Task: estimate the HSE06 hybrid DFT result for orthorhombic SnZnP14 in Pnma (uniaxial strain ∥ [010]: +3%).
Answer: calculated direct band gap 1.769 eV, strain energy per atom 10.01 meV/atom and σ (uniaxial, tension positive) 4.877 GPa
In the lab, unstrained SnZnP14 (Pnma) shows a band gap of 1.6 eV.

Task: estimate the DD-RSH-CAM with spin-orbit coupling result for hexagonal SrCO3 in P63/m.
Answer: calculated bandgap energy 8.79 eV

Q: What does r2SCAN meta-GGA give for orthorhombic RhSc3 in Immm?
A: The C_abs/V of a small sphere in water (400–700 nm) is 20 μm²/μm³ and the C_abs/V of a small sphere in water (700–1350 nm) is 6.3 μm²/μm³.

Q: What does r2SCAN meta-GGA give for monoclinic IrNa2Rb3O6 in C2/m?
A: The PDOS(EF) of iridium 5d orbitals per eV per atom of Ir is 2.08 and the PDOS(EF) of oxygen 2p orbitals per eV per atom of O is 0.65.

Q: What does r²SCAN+rVV10 give for BaNiO3-type ZrBaSe3?
A: The Vzz at the Ba nucleus is 5.28 ×10²¹ V/m², the (Vxx − Vyy)/Vzz at the Ba site is 0.00, the magnitude of e²qQ/h at the Ba site is 30.1 MHz, the highest zero-field quadrupole resonance frequency of the Ba nuclei is 15.1 MHz, the Vzz at the Zr nucleus is -5.48 ×10²¹ V/m² and the (Vxx − Vyy)/Vzz at the Zr site is 0.00.

Task: estimate the r²SCAN+rVV10 result for triclinic C12H8Cl2O9Pb2S2 in P-1.
Answer: electron effective mass m* 4.70 m₀

Task: estimate the r2SCAN meta-GGA result for rhombohedral W3N(11-26) surface in R-3c.
Answer: work function Φ 4.23 eV

Q: What does r2SCAN meta-GGA give for FeSi64 in P-43m?
A: The bulk elastic modulus is 98 GPa.

Q: What does HSE06+D3 give for monoclinic GaIn2Al3Se6 in Cm?
A: The mean bond length at the In site for 4-fold coordination is 2.657 angstrom and the mean bond length at the Al site for 4-fold coordination is 2.474 angstrom.

Task: estimate the r²SCAN+rVV10 result for trigonal As9F in P-3.
Answer: atomic volume 29.6 Å³/atom

Q: What does r²SCAN+rVV10 give for C12H4F6 in C2/c?
A: The convex hull distance ΔE_hull is 293 meV/atom, the crystal binding energy relative to isolated atoms is 5.42 eV atom⁻¹ and the ρ is 1.95 g/cm3.

Q: What does DFT (PBEsol) give for Fe2P-type Pd2Si?
A: The magnetization M is 0.00 μB per atom.